[r2SCAN] Ca2YZn4Ge4 [Immm, No. 71]: average volume per atom = 19.9 Å³/atom
[r2SCAN] Ni2PtSi6 [Immm, No. 71]: average volume per atom = 14.0 Å³/atom
[r2SCAN+rVV10] BaYAgSe3 [Cmcm, No. 63]: average volume per atom = 26.7 Å³/atom [experiment: volume = 26.36 Å³/atom (diffraction)]
[SevenNet-0 (machine-learned potential)] CdZn5S4Te2 [P3m1, No. 156]: average volume per atom = 24.2 Å³/atom
[r2SCAN+rVV10] SbSe2 [P-3m1, No. 164]: average volume per atom = 26.5 Å³/atom
[r2SCAN+U] TlCo2PaO6 [Cmcm, No. 63]: average volume per atom = 17.5 Å³/atom
[r2SCAN+rVV10] PtSc6I10 [P-1, No. 2]: average volume per atom = 32.6 Å³/atom
[r2SCAN] Na3Ca2PaS6 [C2/m, No. 12]: average volume per atom = 23.1 Å³/atom